Simulation summary

We ran r²SCAN on Ca<sub>3</sub>Sr (Pmm2) and found that its energy above hull is 0.0 meV/atom, its cohesive energy is 2.02 eV/atom, its states at Fermi level is 0.46 per eV per atom, its unenhanced Sommerfeld coefficient is 4.36 mJ/(mol K²) and its density is 1.86 g/cm³. When AuRbI<sub>3</sub> (C2/m) is calculated with r²SCAN+rVV10, the vibrational entropy (50 K) is 84.0 J/(mol K), the vibrational entropy (100 K) is 154.5 J/(mol K), the vibrational entropy (200 K) is 236.0 J/(mol K), the vibrational entropy (298 K) is 284.5 J/(mol K), the vibrational entropy (600 K) is 371.0 J/(mol K) and the vibrational entropy (1000 K) is 434.5 J/(mol K). When Al<sub>5</sub>AuPtSr (Imm2) is calculated with r²SCAN, the energy above hull is 13 meV/atom, the cohesive energy is 4.30 eV/atom, the states at Fermi level is 0.24 per eV per atom, the unenhanced Sommerfeld coefficient is 4.64 mJ/(mol K²), the density is 6.63 g/cm³ and the formation energy with spin-orbit coupling is -0.706 eV/atom. We ran r²SCAN on WCrIr2 (Pmm2) and found that its energy above hull is 0.0 meV/atom, its cohesive energy is 6.71 eV/atom, its states at Fermi level is 0.49 per eV per atom, its unenhanced Sommerfeld coefficient is 4.60 mJ/(mol K²), its density is 18.01 g/cm³ and its formation energy with spin-orbit coupling is -0.288 eV/atom. We ran r²SCAN+rVV10, harmonic, at constant volume on tetradymite-type Sb2Te2Se (R-3m) (element: Sb) and found that its harmonic heat capacity at 298 K by r2SCAN is 122.5 J/(mol K). When ZrCo2As2 (P-3m1) is calculated with PBEsol+DMFT, the electronic heat capacity coefficient γ is 17.520 mJ/(mol K²). We ran PBEsol+DMFT on SnNiCu<sub>2</sub> (P4/mmm) and found that its electronic heat capacity coefficient γ is 4.484 mJ/(mol K²). We ran r²SCAN+DMFT at 600 K with a fixed double counting on Ti2CdC (P63/mmc) and found that its magnetic ions' share of the states at the poorer edge of the gap by DMFT, taken as 0 if there is no gap or a wide band sets it is 0.00 % and its electronic heat capacity coefficient by DMFT is 4.56 mJ/(mol K²). When CoNi<sub>2</sub>S<sub>6</sub> (C2/m) is calculated with r²SCAN+rVV10, the energy above hull is 127 meV/atom, the cohesive energy is 4.04 eV/atom, the states at Fermi level is 0.27 per eV per atom, the unenhanced Sommerfeld coefficient is 5.76 mJ/(mol K²) and the density is 4.15 g/cm³. We ran r²SCAN+U on CoMgF<sub>6</sub> (R-3) and found that its vibrational entropy (50 K) is 8.0 J/(mol K), its vibrational entropy (100 K) is 36.0 J/(mol K), its vibrational entropy (200 K) is 100.8 J/(mol K), its vibrational entropy (298 K) is 156.8 J/(mol K), its vibrational entropy (600 K) is 278.4 J/(mol K) and its vibrational entropy (1000 K) is 376.0 J/(mol K). As measured, GeO (phase not stated) has a standard entropy of 50 J/(mol K) (298 K). We ran r²SCAN+rVV10 on GeO (Pmn21) and found that its vibrational entropy (50 K) is 5.4 J/(mol K), its vibrational entropy (100 K) is 15.2 J/(mol K), its vibrational entropy (200 K) is 34.2 J/(mol K), its vibrational entropy (298 K) is 49.2 J/(mol K), its vibrational entropy (600 K) is 80.4 J/(mol K) and its vibrational entropy (1000 K) is 105.0 J/(mol K). We ran PBEsol+DMFT on FeIr3 (P4/mmm) and found that its electronic heat capacity coefficient γ is 14.304 mJ/(mol K²). When amorphous Si<sub>40.9</sub>O<sub>13.6</sub>N<sub>45.5</sub> is calculated with r²SCAN+rVV10 (remark: a learned potential made the glass), the vibrational entropy at 300 K is 1.25 k_B per atom and the zero-point energy is 111 meV/atom. We ran PBEsol+DMFT on a (110)-oriented surface of CoRh (I4<sub>1</sub>/amd) (5.1 Å film) and found that its electronic heat capacity coefficient γ is 46.30 mJ/(mol K²). In experiments on NiAl (Pm-3m), the heat capacity is 45.9 J/(mol K) (300 K). We ran r²SCAN, quasi-harmonic to first order, at constant pressure, with the electrons' part, if any on B2 NiAl (Pm-3m) and found that its heat capacity at constant pressure at 300 K by r2SCAN is 45.8 J/(mol K). We ran r²SCAN on Mg<sub>23</sub>La<sub>6</sub>Te (Fm-3m) and found that its energy above hull is 0.0 meV/atom, its cohesive energy is 2.42 eV/atom, its states at Fermi level is 0.60 per eV per atom, its unenhanced Sommerfeld coefficient is 42.6 mJ/(mol K²), its density is 3.18 g/cm³ and its formation energy with spin-orbit coupling is -0.250 eV/atom. We ran r²SCAN on SnZnF<sub>4</sub> (P1) and found that its vibrational entropy (50 K) is 22.2 J/(mol K), its vibrational entropy (100 K) is 60.0 J/(mol K), its vibrational entropy (200 K) is 128.4 J/(mol K), its vibrational entropy (298 K) is 178.2 J/(mol K), its vibrational entropy (600 K) is 276.6 J/(mol K) and its vibrational entropy (1000 K) is 351.0 J/(mol K). When BiZr<sub>3</sub> (I-4) is calculated with r²SCAN, the energy above hull is 0.0 meV/atom, the cohesive energy is 5.16 eV/atom, the states at Fermi level is 0.59 per eV per atom, the unenhanced Sommerfeld coefficient is 5.52 mJ/(mol K²), the density is 8.30 g/cm³ and the formation energy with spin-orbit coupling is -0.300 eV/atom. We ran r²SCAN, harmonic on AuLaO<sub>3</sub> (Pbcm) (element: Au) and found that its ratio of the lowest phonon gap's upper edge to its lower (1 if there is no gap) by r2SCAN is 1.13, its zero-point energy by r2SCAN is 57.1 meV per atom, its vibrational entropy at 298 K by r2SCAN is 119.0 J/(mol K), its mean frequency of Au's vibrations by r2SCAN is 153 cm⁻¹, its mean force constant of Au by r2SCAN is 473 N/m and its root-mean-square displacement of Au along one axis at 0 K by r2SCAN is 0.0287 Å. When Pt<sub>2</sub>Ru (I4/mmm) is calculated with PBEsol+DMFT, the electronic heat capacity coefficient γ is 11.316 mJ/(mol K²). In experiments on Cr2B (Fddd), the Sommerfeld coefficient is 11.1 mJ/(mol K²) (from 2 to 10 K, from the heat capacity, on a polycrystal). When tetragonal Cr<sub>2</sub>B is calculated with PBEsol+DMFT, the electronic heat capacity coefficient γ is 8.199 mJ/(mol K²). We ran PBEsol+DMFT on CuNiRuNb (Pmmm) and found that its electronic heat capacity coefficient γ is 2.160 mJ/(mol K²). Experimentally, AlTi (L1_0, P4/mmm) has a cohesive energy of 4.51 eV per atom. Experimentally, AlTi (P4/mmm) has a density of 3.8 g/cm³. We ran r²SCAN on AlTi (Cmcm) and found that its energy above hull is 55 meV/atom, its cohesive energy is 4.53 eV/atom, its states at Fermi level is 0.72 per eV per atom, its unenhanced Sommerfeld coefficient is 3.38 mJ/(mol K²) and its density is 3.80 g/cm³. When SnCoMg<sub>14</sub> (P-6m2) is calculated with r²SCAN, the energy above hull is 92 meV/atom, the cohesive energy is 1.95 eV/atom, the states at Fermi level is 0.36 per eV per atom, the unenhanced Sommerfeld coefficient is 13.8 mJ/(mol K²), the density is 2.51 g/cm³ and the formation energy with spin-orbit coupling is 0.043 eV/atom. Experimentally, AlSb (zincblende, F-43m) has a standard entropy of 65 J/(mol K) (298.15 K). When AlSb (P4<sub>2</sub>/mnm) is calculated with r²SCAN+rVV10, the vibrational entropy (50 K) is 10.0 J/(mol K), the vibrational entropy (100 K) is 24.8 J/(mol K), the vibrational entropy (200 K) is 49.0 J/(mol K), the vibrational entropy (298 K) is 66.4 J/(mol K), the vibrational entropy (600 K) is 99.6 J/(mol K) and the vibrational entropy (1000 K) is 124.6 J/(mol K). When NiGdSi<sub>2</sub> (Cmcm) is calculated with r²SCAN+DMFT at 600 K with a fixed double counting, the magnetic ions' share of the states at the poorer edge of the gap by DMFT, taken as 0 if there is no gap or a wide band sets it is 0.00 % and the electronic heat capacity coefficient by DMFT is 3.80 mJ/(mol K²). We ran r²SCAN on ZrNbO4F (P2221) and found that its vibrational entropy (50 K) is 9.1 J/(mol K), its vibrational entropy (100 K) is 36.4 J/(mol K), its vibrational entropy (200 K) is 95.2 J/(mol K), its vibrational entropy (298 K) is 144.2 J/(mol K), its vibrational entropy (600 K) is 248.5 J/(mol K) and its vibrational entropy (1000 K) is 333.2 J/(mol K). We ran r²SCAN+rVV10 on HgH4Se (P-1) and found that its energy above hull is 114 meV/atom, its cohesive energy is 2.10 eV/atom, its states at Fermi level is 0.09 per eV per atom, its unenhanced Sommerfeld coefficient is 1.20 mJ/(mol K²), its density is 5.20 g/cm³ and its formation energy with spin-orbit coupling is 0.027 eV/atom. When Zn<sub>2</sub>Ni<sub>6</sub>B (Fm-3m) is calculated with r²SCAN, the energy above hull is 34 meV/atom, the cohesive energy is 4.31 eV/atom, the states at Fermi level is 0.84 per eV per atom, the unenhanced Sommerfeld coefficient is 17.91 mJ/(mol K²) and the density is 8.55 g/cm³. We ran r²SCAN on Y<sub>8</sub>C<sub>3</sub>Te<sub>2</sub> (P-1) and found that its energy above hull is 69 meV/atom, its cohesive energy is 5.37 eV/atom, its states at Fermi level is 0.52 per eV per atom, its unenhanced Sommerfeld coefficient is 15.9 mJ/(mol K²), its density is 4.97 g/cm³ and its formation energy with spin-orbit coupling is -0.721 eV/atom. When Cr<sub>4</sub>CoMgO<sub>8</sub> (I-4m2) is calculated with r²SCAN+U, the isochoric heat capacity (50 K) is 15 J/(mol K), the isochoric heat capacity (100 K) is 67 J/(mol K), the isochoric heat capacity (200 K) is 181 J/(mol K), the isochoric heat capacity (298 K) is 249 J/(mol K), the isochoric heat capacity (600 K) is 319 J/(mol K) and the isochoric heat capacity (1000 K) is 337 J/(mol K). Experimentally, NbAlO4 (C2/m) has a heat capacity of 98.88 J/(mol K) (polycrystal, 273 K, DSC). We ran r²SCAN on monoclinic NbAlO<sub>4</sub> and found that its isochoric heat capacity (50 K) is 7.2 J/(mol K), its isochoric heat capacity (100 K) is 31.8 J/(mol K), its isochoric heat capacity (200 K) is 77.4 J/(mol K), its isochoric heat capacity (298 K) is 104.4 J/(mol K), its isochoric heat capacity (600 K) is 134.4 J/(mol K) and its isochoric heat capacity (1000 K) is 144.0 J/(mol K).